formula, space group, expt., functional, remark, result
CaRuIrP2, P3_221, -, r²SCAN, -, volume-normalized absorption cross section of a small nanosphere in water (400–700 nm) 12 μm²/μm³; volume-normalized absorption cross section of a small nanosphere in water (700–1350 nm) 4.4 μm²/μm³
amorphous Al2O3-La2O3-HfO2 (molar ratio 29.2:24.6:46.2), -, -, r2SCAN+rVV10, a learned potential made the glass, average Al Born effective charge Z* 2.80 e; average Hf Born effective charge Z* 4.65 e; average La Born effective charge Z* 4.11 e; average O Born effective charge Z* -2.28 e
In4GaN5, R-3m, -, PET-MAD-S 1.6 (machine-learned potential), -, mean atomic volume 12.0 Å3/atom
ZrTiO4, P2_1/c, "ZrTiO4 (alloy, Pbcn): band gap 3.65 eV (diffuse reflectance at room temperature)", HSE06, -, calculated Eg^dir 3.71 eV; calculated Eg^SOC 3.71 eV
NiCu4Sn, F-43m, -, PET-OMat-S (machine-learned potential), -, mean atomic volume 13.5 Å3/atom
CrFe4Co, F-43m, -, r2SCAN+rVV10, -, formation energy from the elements 0.35 eV atom⁻¹
BaGa3Ge, I4mm, -, r²SCAN, -, ⟨ε2^inter⟩ (800–2500 nm) 35
CuCoF5, Immm, -, r2SCAN+U, -, abs(CQ) for Co 19.9 MHz; highest ν_NQR(Co) 4.06 MHz